DFT results

Calculations on hexagonal TlBi2 (space group P6/mmm, no. 191) with PBEsol with the coupling to phonons, with spin-orbit coupling yield a linear specific heat coefficient including spin-orbit effects of 9.17 mJ/(mol K²). When it is measured, the Sommerfeld coefficient is 8.64 mJ/(mol K²) (below 4 K, by relaxation calorimetry, on a polycrystal).